The measured ionization energy of arsenic is 944 kJ/mol. The element selenium has an ionization energy of 941 kJ/mol.